First-principles data

- ordered Ga<sub>0.5</sub>Al<sub>0.5</sub>P<sub>0.5</sub>As<sub>0.5</sub> in Pmm2: r²SCAN volume 21.6 Å³ per atom
- Hf2Se3S in P-3m1, electrons: r2SCAN with spin–orbit coupling (remark: The undoped crystal's own electrons and holes change the coefficient by 10 μV/K or more up to 10¹⁸ per cm³ at 600 K and up to 10¹⁹ at 900 K, and the second set's often at heavier doping and lower temperature too. Those values hang on the gap, and on giving electrons and holes the same relaxation time. r2SCAN usually makes a gap too narrow. HSE06 gives these bands a gap of 1.05 eV) highest power factor over relaxation time (with a coefficient of at least 100 microvolt per K, 300 K) 11 ×10¹⁰ W/(m K² s)
- Cu3Sn in P63/mmc: r²SCAN net moment 0.00 μB per atom
- filled skutterudite LaOs<sub>4</sub>P<sub>12</sub>: r²SCAN colour CIELAB (L*) 72, colour CIELAB (a*) 1, colour CIELAB (b*) -1, colour CIELAB (C*) 2
- ThCr2Si2-type LaCo<sub>2</sub>P<sub>2</sub>: r²SCAN shear modulus 63.7 GPa, Young's modulus 163 GPa, Poisson ratio 0.28, density 6.64 g/cm³, hydrostatic bulk modulus 121 GPa, universal anisotropy index 1.3
- As<sub>2</sub>Te<sub>3</sub>O<sub>11</sub> in P-1, n-type carriers: HSE06 with spin–orbit coupling highest power factor over relaxation time (300 K) 6.5 ×10¹⁰ W/(m K² s), highest power factor over relaxation time (600 K) 13 ×10¹⁰ W/(m K² s), highest power factor over relaxation time (900 K) 19 ×10¹⁰ W/(m K² s)
- Nb<sub>3</sub>GaSi in Cmmm: r²SCAN energy of formation -0.61 eV per atom
- CuScTe2 in P3m1, temperature: 900, bands: hse06, carriers: electrons, doping: 19: AMSET without the carriers' screening of phonons (r2SCAN's bands fitted to HSE06's, with spin-orbit coupling) Seebeck coefficient with 10¹⁹ electrons per cm³ at 900 K by AMSET -449 μV/K, peak power factor with electrons at 900 K by AMSET 40.9 μW/(cm K²), peak power factor with electrons at 900 K by AMSET along the best axis 59.1 μW/(cm K²), ratio of the best axis's peak power factor with electrons at 900 K by AMSET to the worst axis's at that doping 11.5, peak figure of merit with electrons at 900 K for an assumed lattice 1.70
- O3-NaCrO<sub>2</sub>: r2SCAN+U Curie Weiss temperature -118 K [expt.: Curie-Weiss temperature = -290 K (roughly, from the magnetic susceptibility)]
- PtIn<sub>6</sub>Ga<sub>2</sub>O<sub>8</sub> in Fm-3m, hole transport: r2SCAN with spin–orbit coupling (remark: The undoped crystal's own electrons and holes change the coefficient by 10 μV/K or more up to 10¹⁸ per cm³ at 600 K and up to 10¹⁹ at 900 K, and the second set's often at heavier doping and lower temperature too. Those values, of which some even have their sign reversed, hang on the gap, and on giving electrons and holes the same relaxation time. r2SCAN usually makes a gap too narrow. HSE06 gives these bands a gap of 1.47 eV; The holes are so heavy that they may hop rather than move in bands, which the calculation assumes) highest power factor over relaxation time (300 K) 16 ×10¹⁰ W/(m K² s), highest power factor over relaxation time (600 K) 17 ×10¹⁰ W/(m K² s), highest power factor over relaxation time (900 K) 17 ×10¹⁰ W/(m K² s)
- TaPd<sub>2</sub>Ag in P4/mmm: r²SCAN unscreened plasma energy of free electrons 5.97 eV, least unscreened plasma energy over polarisations 5.55 eV, plasmonic quality −ε1/ε2 at 633 nm 0.43, sunlight absorbed by an opaque piece 35 %, daylight through a 10 nm film 29 %, width of hyperbolic range 0.00 eV
- LaMg<sub>2</sub>N<sub>2</sub> in P-3m1: r²SCAN colour CIELAB (L*) 48, colour CIELAB (a*) 8, colour CIELAB (b*) -11, colour CIELAB (C*) 13
- GaAl<sub>11</sub> in P6/mmm: r²SCAN interband ε2 (3 eV) 3.9, interband ε2 (5 eV) 0.85
- orthorhombic SrSn(111)/orthorhombic Sr<sub>2</sub>Ge(001) junction: r2SCAN+rVV10 shortest distance across 2.82 Å, interface dipole 1.16 eV
- Au<sub>2</sub>ZnSn<sub>2</sub> in P2<sub>1</sub>/m: r²SCAN resistivity times mean free path along worst axis 14.3 ×10⁻¹⁶ Ω m²
- ordered PbCdS<sub>1.5</sub>Te<sub>0.5</sub> in Pm: PBEsol (remark: doubtful) mean electronic relative permittivity 9.390, long-wavelength refractive index (mean over directions) 3.064
- DyNiZn in P-62m: isotropic Eliashberg theory in r2SCAN superconducting temperature by isotropic Eliashberg theory in r2SCAN, with any correction for spin-orbit coupling 2.3 K
- quadruple perovskite LaCu<sub>3</sub>Cr<sub>4</sub>O<sub>12</sub>: r²SCAN largest atomic moment 2.11 μB, magnetisation 0.00 T, lead of parallel spins over the best other order -158 meV per magnetic atom [expt.: ordered moment = 1.6 μB (for Cr, 5 K, neutron powder diffraction)]
- face-centered cubic Th(100) on top of t-HfO<sub>2</sub>(001): r2SCAN+rVV10 with HSE06 band edges (remark: this method failed a lab check: a barrier's change between two metals on one substrate) electron barrier 1.36 eV, hole barrier 4.94 eV
- ordered Na<sub>2</sub>AgP<sub>0.5</sub>Sb<sub>0.5</sub> in Amm2: HSE12s calculated band gap 1.14 eV
- Ba<sub>2</sub>BiIrO<sub>6</sub>(1 0 0) surface in P-1, terminated by half a plane of Bi, with O beneath: r²SCAN outer atoms move out from slab middle (Bi) -0.23 Å
- β-Li<sub>3</sub>PO<sub>4</sub> in Pmn2<sub>1</sub>: HSE06 calculated least direct gap 8.10 eV, density 2.50 g/cm³, energy above competing phases -145 meV/atom [expt.: density = 2.46 g/cm³ (lithiophosphate, measured specific gravity); Li3PO4 (γ, Pnma): band gap = 8.0 eV (single crystal)]
- LaP<sub>3</sub>O<sub>9</sub> in Cc: r²SCAN electron density of states mass 43 m_e, effective density of conduction states at 300 K 7.1e+21 per cm³, distance to the next conduction band 0.00 eV, hole mass 11 m_e, hole density of states mass 12 m_e, effective density of valence states at 300 K 1e+21 per cm³
- Sc2HfRu3 in P4/mmm: r²SCAN electrons per atom (filled shells, Sc 3d) 1.8, band centre from the Fermi level (filled shells, Sc 3d) -1.76 eV, electrons per atom (filled shells, Hf 5d) 2.9, band centre from the Fermi level (filled shells, Hf 5d) -2.44 eV, electrons per atom (filled shells, Ru 4d) 7.5, band centre from the Fermi level (filled shells, Ru 4d) -1.82 eV
- MoO<sub>3</sub> in Cc: PET-MAD-S 1.6 (machine-learned potential) volume 13.2 Å³ per atom [expt.: MoO3 (Pnma): volume = 12.69 Å³/atom (diffraction)]
- C15H14CuIN6O2 in P-1: r2SCAN+rVV10 calculated least direct gap 1.50 eV, calculated band gap with spin-orbit coupling 1.45 eV
- KRaBP<sub>2</sub>O<sub>8</sub> in Cc: r²SCAN electrons per atom (filled shells, O 2p) 5.1, band centre from the valence band top (filled shells, O 2p) -2.54 eV
- SnGeF6 in C2/c: r²SCAN elastic constant (C46) 11.5 GPa
- AgCu<sub>2</sub>Al<sub>4</sub> in R-3m: LDA density of states within about 0.4 eV of the Fermi level 0.290 states/eV per atom
- Cs2BiTe3 in Cmcm: r2SCAN+rVV10 unscreened plasma energy of free electrons 2.54 eV, least unscreened plasma energy over polarisations 0.12 eV, lowest plasmon 1.07 eV, interband onset 1.04 eV, width of clear window above plasmon 0.00 eV, sunlight absorbed by an opaque piece 65 %
- Y<sub>2</sub>RhGe in P2<sub>1</sub>/m: r²SCAN permittivity at 633 nm (ε1) -1.4, permittivity at 633 nm (ε2) 17
- Ba5Pd4S2 in Immm: PBEsol energy of formation -1.06 eV per atom